## Na₂Y₂O(BO₃)₂ [P2₁/c]
r2SCAN meta-GGA results
cell volume per atom: 11.4 Å³ per atom
observed: volume = 11.49 Å³/atom (diffraction)

## CoGeRuO₆ [P3̄1c], at a temperature of 300 K
r²SCAN+U results
frequency ω at which the normalized cumulative κ_L reaches 50%: 75 cm^-1
frequency ω at which the normalized cumulative κ_L reaches 90%: 197 cm^-1

## FrLuHgS₃ [Cmcm]
HSE06 hybrid DFT results
calculated band gap: 2.91 eV

## Co3(C2O4)(SeO3)2 [C2/m]
PBEsol+DMFT at 600 K results
magnetic-ion PDOS normalized to the total DOS at the poorer DMFT gap edge (0 when the gap is absent or determined by a wide band): 4 %

## Cd₂HgZnSTe₃ [Amm2]
Stillinger-Weber (force field) results
cell volume per atom: 29.8 Å³ per atom

## BiRhS [P2₁3]
r2SCAN meta-GGA results
modulus of rigidity: 67.4 GPa
Young's modulus: 170 GPa
Poisson's ratio ν: 0.26
density: 9.67 g/cc
incompressibility K: 119 GPa
universal elastic anisotropy (A_U): 0.17
observed: density = 9.88 g/cm³ (pyrite-type derivative, 298 K, X-ray density)

## Ba₃Zr₂VO₉ [C2/m]
r²SCAN+U results
energy above the ground-state hull: 28 meV per atom
density: 6.25 g/cc

## TiTaNbC₃ [Imm2]
rMS-RPBEl results
cell volume per atom: 10.9 Å³ per atom

## platinum(110)/silver aluminate (101̄0) Schottky contact
r²SCAN+rVV10 with HSE06 band edges results
remark: this method failed a lab check: a barrier's change between two metals on one substrate
n-type Schottky barrier height: 1.27 eV
p-type Schottky barrier height: 1.61 eV

## Ti2Rh [Cmcm], neutral Ti vacancy (next to 6 Rh and 8 Ti), 36-atom cell, Ti-rich
BEEF-vdW results
remark: doubtful: it includes the strain energy of another functional's geometry
formation enthalpy: 2.27 eV

## RbSnAs [R3m]
HSE12 results
average electron effective mass: 0.10 m0

## Ti₄RhCu [Cmmm]
MACE-MPA-0 (machine-learned potential) results
frequency of the lowest Γ-point optical mode (negative values denote imaginary frequencies): 117.2 cm^-1

## NiPdCu4 [P4/mmm]
r2SCAN meta-GGA results
optical dielectric constant (real part, 633 nm): -11
imaginary dielectric function ε_2(633 nm): 19

## ScNi₄Al₈ [I4/mmm]
r2SCAN meta-GGA results
unscreened Drude plasma frequency ħω_p: 4.37 eV
lowest bare plasma energy over all polarisations: 4.07 eV
lowest plasmon energy: 17.55 eV
opaque-surface solar absorptance α_sol: 41 %
luminous transmittance T_lum for a 10 nm thin film: 25 %
hyperbolic bandwidth: 0.00 eV

## SrCaAu₂P₂ [P3̄m1]
PET-MAD-S 1.6 (machine-learned potential) results
frequency of the lowest Γ-point optical mode (negative values denote imaginary frequencies): 57.32 cm^-1

## Ag₃Pb₂Cl₇ [Cmc2₁]
r²SCAN+rVV10 results
net magnetic moment μ: 0.00 Bohr magnetons per atom

## YAu9Zn3 [C2/m]
r2SCAN meta-GGA results
yttrium electric field gradient (V_zz): 1.34 ×10²¹ V/m²
quadrupole asymmetry parameter for yttrium: 0.49

## U₂Ni₃PtSi₄ [P4̄m2]
r2SCAN meta-GGA results
net magnetic moment μ: 0.00 Bohr magnetons per atom

## FePd₉Sn₂ [P4/mmm]
PBEsol+DMFT results
max. long-lived d moment (PM state): 3.032 Bohr magnetons
maximum equal-time d-shell moment: 3.131 Bohr magnetons

## Sc₅Si₃ [P6₃/mcm]
r2SCAN meta-GGA results
average interband ε_2 from 800 to 2500 nm: 22.5
average C_abs/V of a small sphere in water (λ = 700–1350 nm): 4.5 μm² per μm³
average C_abs/V of a small sphere in water (λ = 400–700 nm): 16.2 μm² per μm³

## Gd₂W₂O₉ [Pbcn]
r2SCAN meta-GGA results
energy above the ground-state hull: 65 meV per atom
cohesive energy E_c: 6.72 eV/atom
density: 7.92 g/cc
formation energy with SOC: -2.904 eV/atom
observed: Gd2W2O9 (P21/c): formation enthalpy = -3795 kJ/mol (298 K)

## K₃PuBr₇ [Cm]
r²SCAN+rVV10 results
energy above the ground-state hull: 63 meV per atom
cohesive energy E_c: 3.31 eV/atom
density: 3.95 g/cc
formation energy with SOC: -1.790 eV/atom

## Mn₂InO₅ [Pbam]
r²SCAN+U results
m_e*[001]: 0.73 m0
electron effective mass along the b axis: 4.3 m0

## CsK₂Br₃ [P3̄m1]
SevenNet-l3i5 (machine-learned potential) results
frequency of the lowest Γ-point optical mode (negative values denote imaginary frequencies): 38.58 cm^-1

## Pt₄AgTi₄Cu [Pmm2]
DFT (PBEsol) results
bulk modulus: 192 GPa

## ZnₓMg₁₋ₓAl₂O₄ (x = 0.875) [Fd3̄m], substitutionally disordered alloy
r2SCAN meta-GGA results
heat of mixing: -0.4 meV per atom
mixing enthalpy interaction parameter: -0.023 eV per shared site
density: 4.49 g/cc
deviation from Vegard's law, (V − V_Vegard)/V_Vegard: 0.0 %

## MnCo₄Ge₆ [I4̄2m]
r2SCAN meta-GGA results
remark: metallic, and in good metals electrons carry most of the heat
carrier thermal conductivity LσT at room temperature calculated with PBEsol: 14 W/(m K)
ratio of bulk to shear moduli (K/G): 2.01
v_l: 5.64 km s⁻¹
speed of sound (transverse waves): 3.09 km s⁻¹
average elastic wave velocity v_m: 3.44 km s⁻¹
θ_Debye: 421 K
κ_L,min: 1.1 W/(m K)

## Hf₅NbIn₂ [I4/mmm]
r2SCAN meta-GGA results
unscreened Drude plasma frequency ħω_p: 3.76 eV
lowest bare plasma energy over all polarisations: 3.44 eV
lowest plasmon energy: 14.59 eV
−ε_1/ε_2 at 633 nm: 0.00
opaque-surface solar absorptance α_sol: 43 %
luminous transmittance T_lum for a 10 nm thin film: 23 %

## CdS₂O₇ [P2₁/c]
r2SCAN meta-GGA results
closest S–O contact distance: 1.44 Å
closest Cd–O contact distance: 2.26 Å

## NaLa₂(CO₃)₃F [P6̄m2], p-type transport
r²SCAN + SOC results
S at carrier concentration 1e+18 cm⁻³ and T = 300 K: 612 μV K⁻¹
S at carrier concentration 1e+19 cm⁻³ and T = 300 K: 413 μV K⁻¹
S at carrier concentration 1e+20 cm⁻³ and T = 300 K: 216 μV K⁻¹
S at carrier concentration 1e+21 cm⁻³ and T = 300 K: 46 μV K⁻¹

## CaAg₃ [R3̄m]
r2SCAN meta-GGA results
modulus of rigidity: 23.2 GPa
Young's modulus: 62.7 GPa
Poisson's ratio ν: 0.35
density: 7.09 g/cc
incompressibility K: 68.6 GPa
universal elastic anisotropy (A_U): 0.32

## Pd₄PtCu₇ [P3̄m1]
r2SCAN meta-GGA results
second-order elastic constant C11: 286 GPa
second-order elastic constant C12: 126 GPa
second-order elastic constant C13: 123 GPa
second-order elastic constant C33: 295 GPa
second-order elastic constant C44: 56.6 GPa
second-order elastic constant C14: 27.4 GPa